First-principles data

optB88-vdW predicts that SnTe (R-3m) has a lowest optical phonon at the zone centre (negative if imaginary) of 39.77 cm⁻¹.

HSEsol gives SbTe (I4/mmm) a lowest optical phonon at the zone centre (negative if imaginary) of 63.61 cm⁻¹.

r²SCAN+D3(BJ)-ATM gives RbCsGeBr$_4$ (I4mm) (+2% biaxial strain parallel to (110)) a lowest optical phonon at the zone centre (negative if imaginary) of -64.43 cm⁻¹, a mean electronic relative permittivity of 4.593 and a long-wavelength refractive index (mean over directions) of 2.143.

PBEsol predicts that Mg$_3$Cd$_3$S$_5$Te (P3m1) has a lowest optical phonon at the zone centre (negative if imaginary) of 20.46 cm⁻¹.

SevenNet-l3i5 (machine-learned potential) gives Au$_3$V (Pm-3m) a lowest optical phonon at the zone centre (negative if imaginary) of 54.39 cm⁻¹.

r2SCAN gives chalcopyrite ZnSnP2 (I-42d) a lowest optical phonon at the zone centre (negative if imaginary) of 86.20 cm⁻¹, a mean lattice thermal conductivity at 300 K of 37.96 W/(m K), a lattice thermal conductivity across the c axis at 300 K of 37.43 W/(m K), a lattice thermal conductivity along the c axis at 300 K of 39.01 W/(m K) and a mean lattice thermal conductivity at 300 K with a single isotope of each element of 43.49 W/(m K). In experiments on it, the thermal conductivity is 4.2 W/(m K) (polycrystal, 300 K, flash thermal diffusivity).

SevenNet-0 (machine-learned potential) gives IrCu3 (C2/m) a lowest optical phonon at the zone centre (negative if imaginary) of 101.6 cm⁻¹.

PBEsol predicts that SnAlAgTe$_4$ (I-4) has a lowest optical phonon at the zone centre (negative if imaginary) of 42.63 cm⁻¹.

PBEsol predicts that SnInAg (P4$_2$/mmc) has a lowest optical phonon at the zone centre (negative if imaginary) of 46.86 cm⁻¹, a resistivity from phonons at 300 K (in the basal plane) of 11.50 μΩ cm, a resistivity from phonons at 300 K (along c) of 12.88 μΩ cm, an electron-phonon coupling constant λ of 0.581 and an electrons' mean free path at 300 K of 9.143 nm.

PBEsol predicts that MgSn2ZnTe4 (C2/m) has a lowest optical phonon at the zone centre (negative if imaginary) of 35.39 cm⁻¹.

LDA gives S (Cmme) (external pressure of 8 GPa) a lowest optical phonon at the zone centre (negative if imaginary) of 126.9 cm⁻¹.

r2SCAN predicts that wurtzite-derived Mg$_2$PN$_3$ has a lowest optical phonon at the zone centre (negative if imaginary) of 241.4 cm⁻¹, a mean lattice thermal conductivity at 300 K of 27.44 W/(m K) and a mean lattice thermal conductivity at 300 K with a single isotope of each element of 28.15 W/(m K).

PET-MAD-S 1.6 (machine-learned potential) predicts that ordered GaTe$_{0.5}$S$_{0.5}$ (R3m) (remark: doubtful: it relaxed to a cell whose proportions differ from the given one's by over 8%) has a lowest optical phonon at the zone centre (negative if imaginary) of 55.14 cm⁻¹.

PBEsol predicts that In3GaAl3As7 (R3m) has a lowest optical phonon at the zone centre (negative if imaginary) of 28.27 cm⁻¹, a mean lattice thermal conductivity at 300 K of 13.31 W/(m K), a lattice thermal conductivity across the c axis at 300 K of 15.93 W/(m K), a lattice thermal conductivity along the c axis at 300 K of 8.067 W/(m K) and a mean lattice thermal conductivity at 300 K with a single isotope of each element of 13.35 W/(m K).

MACE-MPA-0 (machine-learned potential) predicts that ordered InP$_{0.2}$Sb$_{0.8}$ (R3m) (-1.5% biaxial strain parallel to (0001)) has a lowest optical phonon at the zone centre (negative if imaginary) of 24.72 cm⁻¹.

r2SCAN predicts that GaLiSSe (I2$_1$2$_1$2$_1$) (-3% biaxial strain parallel to (010), zero out-of-plane strain) has a lowest optical phonon at the zone centre (negative if imaginary) of 88.36 cm⁻¹.